First-principles data

Task: estimate the DFT (LDA) result for KNa2CuO2 (space group No. 107) (under 12 GPa) (remark: doubtful).
Answer: harmonic average of the effective mass of holes over crystal directions 2.138 m_0

Task: estimate the r²SCAN+U+V (U and V by linear response) result for Mn2(OH)3I (space group P21/m).
Answer: r2SCAN+U+V max. site moment 4.29 Bohr magnetons

Q: What does r²SCAN+rVV10 give for CsHgCl3 (space group No. 123)?
A: The formation energy is -1.49 eV/atom.

Task: estimate the HSE06@PBE result for Ga5AlP6 (space group No. 156) (-0.5% [1-100] uniaxial strain).
Answer: theoretical direct band gap 2.158 eV

Q: What does r²SCAN+rVV10 give for the (100) face of Cd5S2Se2Te (space group No. 119) (8.6 Å slab)?
A: The theoretical E_gap is 1.50 eV.

Task: estimate the r²SCAN+rVV10 result for LiGe2SbTe4 (space group No. 65).
Answer: atomic volume 27.0 Å³ per atom

Task: estimate the DFT-PBEsol result for PdTa2Se6 (space group No. 12).
Answer: smallest unscreened plasma frequency for any polarisation direction 0.34 eV, plasma frequency maximized over polarization directions 3.03 eV, Fermi velocity (RMS average) 3.80 10⁵ m/s, resistivity × mean free path (ρλ) 57.9 10⁻¹⁶ Ω m², ρ0λ along the optimal transport axis 24.8 10⁻¹⁶ Ω m² and highest ρλ among the transport axes 858.1 10⁻¹⁶ Ω m²

Task: estimate the r²SCAN+rVV10 result for AgTi2(PO4)3 (space group R-3c).
Answer: formation energy -2.61 eV/atom

Q: What does a study of an altermagnet's splitting in HSE06 (with r²SCAN+U's k-mesh correction) give for KCuVF7 (space group No. 15)?
A: The average altermagnetic spin splitting (HSE06) is 0.066 eV.

Task: estimate the BKS (force field) result for alpha-quartz SiO2 (space group No. 152) (+2.4% [0001] uniaxial strain).
Answer: strain-induced change in total energy 2.276 meV atom⁻¹ and uniaxial stress (+ tensile, − compressive) 2.371 GPa

Task: estimate the PBE0@PBE result for rocksalt KF (+3% biaxial strain in (001), no Poisson relaxation).
Answer: theoretical E_gap 8.85 eV
Experiment gives unstrained KF (Fm-3m) a band gap of 10.8 eV.

Task: estimate the DFT-r2SCAN result for LaEuNi4P4 (space group P4/mmm).
Answer: formation energy -1.02 eV/atom

Q: What does DFT-PBEsol give for K4BeP2 (space group No. 166)?
A: The lowest optical-branch frequency at the BZ center (negative for an imaginary mode) is 54.78 cm^-1, the average lattice thermal conductivity at 300 K is 1.321 W/(m K), the basal-plane (⊥ c) lattice thermal conductivity at T = 300 K is 1.394 W/(m K), the c-axis κ_lat at 300 K is 1.175 W/(m K) and the average κL at 300 K (isotopically pure) is 1.323 W/(m K).

Task: estimate the DFT-r2SCAN result for TlMoO3 (space group P4mm).
Answer: atomic volume 16.5 Å³ per atom

Task: estimate the DFT-PBE result for AlCrSe3 (space group No. 62).
Answer: maximum local magnetic moment 2.84 Bohr magnetons, saturation magnetization 0.00 T and energetic preference for ferromagnetism over the lowest-lying alternative ordering -1 meV per magnetic atom

Task: estimate the rev-vdW-DF2 result for Si3I4Cl4 (space group No. 5).
Answer: atomic volume 36.0 Å³ per atom